Benchmark for hexagonal TaSi2

Thermal expansion at 300 K: calculated: PET-OMAD-S (machine-learned potential) 7.67 10⁻⁶/K; DFT-PBEsol 6.841 10⁻⁶/K; DFT (r2SCAN) 7.2 10⁻⁶/K; r2SCAN, quasi-harmonic to first order 7 10⁻⁶/K; first-order quasi-harmonic phonons in HSE06 (with r2SCAN's k-mesh correction) 6.7 10⁻⁶/K; fully quasi-harmonic phonons in HSE06 (with r2SCAN's k-mesh correction) 6.9 10⁻⁶/K | experiment: 8.8 10⁻⁶/K (298 K); 8.9 10⁻⁶/K (293 to 1273 K); 9 10⁻⁶/K (hexagonal, 273 to 1273 K); 8.85 10⁻⁶/K (300 to 1273 K)
Poisson's ratio: calculated: PET-OMAD-S (machine-learned potential) 0.213; r2SCAN+rVV10 0.185; DFT-PBEsol 0.193; DFT (r2SCAN) 0.184 | experiment: 0.19 (295 K, resonant ultrasound); 0.1892 (single crystal, resonant ultrasound spectroscopy)
Shear modulus: calculated: r2SCAN+rVV10 160 GPa; DFT-PBE 143 GPa; DFT (r2SCAN) 157 GPa; DFT-PBEsol 152.2 GPa; PET-OMAD-S (machine-learned potential) 127.2 GPa | experiment: 151 GPa (295 K, resonant ultrasound spectroscopy)
Debye temperature: calculated: DFT-PBEsol 550.9 K; r2SCAN+rVV10 562.9 K; PET-OMAD-S (machine-learned potential) 504.9 K; DFT (r2SCAN) 559 K | experiment: 552 K (from elastic constants, resonant ultrasound); 465 K (calorimetric, low-temperature specific heat)
C12: calculated: PET-OMAD-S (machine-learned potential) 71.16 GPa; DFT (r2SCAN) 75.9 GPa; DFT-PBEsol 82.8 GPa | experiment: 78.4 GPa (resonant ultrasound spectroscopy)
Bulk modulus: calculated: DFT-PBEsol 197.3 GPa; r2SCAN+rVV10 199 GPa; PET-OMAD-S (machine-learned potential) 179.2 GPa; DFT-PBE 185 GPa; DFT (r2SCAN) 196 GPa | experiment: 192.5 GPa (295 K, resonant ultrasound spectroscopy)
Superconducting temperature: calculated: r2SCAN, by McMillan's formula 0.32 K; DFT (r2SCAN) 0.27 K; anisotropic Eliashberg theory in r2SCAN 0.3 K; isotropic Eliashberg theory in r2SCAN 0.3 K; r2SCAN, by Allen and Dynes formula 0.32 K; PBEsol + SOC, by McMillan's formula 0.51 K; PBEsol + SOC 0.44 K; PBEsol + SOC, by Allen and Dynes formula 0.52 K | experiment: 0.353 K
Heat capacity at 300 K: calculated: r2SCAN, quasi-harmonic to first order, at constant pressure, with the electrons' part, if any 66.6 J/(K mol TaSi2); DFT-PBEsol 66.39 J/(K mol TaSi2); PET-OMAD-S (machine-learned potential) 66.33 J/(K mol TaSi2); first-order quasi-harmonic phonons in HSE06 (with r2SCAN's k-mesh correction) 66 J/(K mol TaSi2); DFT (r2SCAN) 66.6 J/(K mol TaSi2) | experiment: 65.34 J/(mol K) (heat capacity, 298.15 K); 70.95 J/(mol K) (heat capacity, 300 K, sample contains 1.30 wt% C); 15.624 cal/(mol K) (heat capacity, 298 K)
C44: calculated: DFT (r2SCAN) 149 GPa; DFT-PBEsol 141.3 GPa; PET-OMAD-S (machine-learned potential) 119.8 GPa | experiment: 143.7 GPa (295 K, resonant ultrasound spectroscopy)
Entropy at 300 K: calculated: PET-OMAD-S (machine-learned potential) 71.79 J/(K mol TaSi2); DFT-PBEsol 70.14 J/(K mol TaSi2) | experiment: 75.3 J/(mol K) (standard entropy, hexagonal, 298 K); 75.27 J/(mol K) (standard entropy, 298 K)